DFT results

| formula | symmetry | case | method | remark | result | measured |
|---|---|---|---|---|---|---|
| tetragonal ScAg2 | I4/mmm, No. 139 | - | HSE06 | - | length of lattice vector a 3.545 Å; unit-cell parameter c 8.983 Å | a = 3.519, c = 8.992 Å (MoSi2 type) |
| Sr2CuSi2O7 | P-421m | N substituting for O (site 1 of 3), 3.57% N | HSE06 | - | length of lattice vector a 8.132 Å; unit-cell parameter c 5.101 Å; mean dopant–neighbour distance over the 2 closest atoms 1.728 Å; change in average atomic volume 0.692 % | - |
| monoclinic GaAl3N3Sb | Cm, No. 8 | - | r2SCAN | doubtful: two programs disagree under PBEsol | length of lattice vector a 12.47 Å; unit-cell parameter c 6.713 Å; β angle of the conventional unit cell 112.8 degrees | - |
| cubic Zn4P6N12O | I-43m, No. 217 | - | r2SCAN | - | length of lattice vector a 8.023 Å | a = 8.242 Å |